Calculated properties

TaGeBi (P4/nmm, No. 129); r²SCAN; density of states within about 0.2 eV of the Fermi level: 0.327 states/eV per atom
Ga5Cu2Ba (Immm, No. 71); r²SCAN; mean Bader basin volume (Ba): 25.3 Å³; mean Bader basin volume (Cu): 15.8 Å³; mean Bader basin volume (Ga): 18.6 Å³
Mo2Y2O7 (I4_1/a, No. 88); r2SCAN+U; volume: 12.4 Å³/atom; vs measured: Mo2Y2O7 (Fd-3m): volume 12.17 Å³/atom (diffraction)
Ag2VO2(AsO4) (P-1), V vacancy; r2SCAN with HSE06 band edges; transition level above valence band (-1/-3): 2.00 eV; transition level below conduction band (-1/-3): 0.91 eV; transition level above valence band (-3/-4): 2.04 eV; transition level below conduction band (-3/-4): 0.87 eV
MgCdSTe (Pmm2, No. 25), -2.25% (100) biaxial strain, out-of-plane dimension fixed; LDA; calculated band gap: 0.87 eV
EuNi2P2 (I4/mmm); r²SCAN; electrons per atom (filled shells, Eu 5d): 2.2; electrons per atom (filled shells, Eu 4f): 6.7; band centre from the Fermi level (filled shells, Eu 4f): -0.44 eV; electrons per atom (filled shells, Ni 3d): 8.9; band centre from the Fermi level (filled shells, Ni 3d): -2.26 eV; electrons per atom (filled shells, P 3p): 3.6
ZnNaPO4 (P2_1/c, No. 14); r²SCAN; rms displacement at 298 K (P, a): 0.092 Å; rms displacement at 298 K (P, b): 0.092 Å; rms displacement at 298 K (P, c): 0.086 Å; rms displacement at 298 K (O, a): 0.132 Å; rms displacement at 298 K (O, b): 0.129 Å; rms displacement at 298 K (O, c): 0.117 Å
(100)-oriented Cu8P surface (I4/mmm, No. 139), 11.3 Å slab; r²SCAN; mean distance to the nearest neighbour: 2.432 Å; distance between the film's outermost nuclei: 9.955 Å; shortest distance between two atoms: 2.282 Å
HgAg2GeS2Se2 (Fmm2, No. 42); HSE06 (remark: doubtful); hole mass (harmonic mean over directions): 0.298 m_e
Ni2SrP4 (Fddd, No. 70); PBEsol+DMFT at 600 K with a fixed double counting, paramagnetic; paramagnet's gap by DMFT: 0.0 eV; mass enhancement by DMFT: 1.21; electronic heat capacity coefficient γ by DMFT, per formula unit: 7.0 mJ/(mol K²); largest instantaneous local moment along one axis by DMFT: 0.97 μB; paramagnet's largest lasting local moment along one axis by DMFT: 0.07 μB
Bi4Ti3O12 (Cc); r²SCAN; elastic constant (C11): 118 GPa; elastic constant (C12): 72.5 GPa; elastic constant (C13): 50.5 GPa; elastic constant (C22): 207 GPa; elastic constant (C23): 16.4 GPa; elastic constant (C33): 156 GPa
winstanleyite (TiTe3O8); r²SCAN; shear modulus: 45.7 GPa; Young's modulus: 98.0 GPa; Poisson ratio: 0.07; density: 5.48 g/cm³; hydrostatic bulk modulus: 38.3 GPa; universal anisotropy index: 0.11; vs measured: density 5.632 g/cm³ (winstanleyite, calculated from cell, X-ray)
NpFeRa2O6 (I4/mmm, No. 139); HSE06; sizes of the largest moments within atomic spheres (Fe): 3.39 μB; sizes of the largest moments within atomic spheres (Np): 1.18 μB
Rh5V3Ba (C2/m, No. 12); r²SCAN; density: 7.99 g/cm³; energy above competing phases: 65 meV/atom; cohesive energy: 5.14 eV/atom; states at Fermi level: 0.63 per eV per atom
CuBaP2 (Cmcm, No. 63); r²SCAN; reflectance (450 nm): 33 %; reflectance (550 nm): 36 %; reflectance (633 nm): 44 %; reflectance (650 nm): 46 %
ZrNi2Cu (Pmmn); r²SCAN; shear modulus: 54.9 GPa; Young's modulus: 149 GPa; Poisson ratio: 0.36; density: 8.50 g/cm³; hydrostatic bulk modulus: 171 GPa; universal anisotropy index: 0.32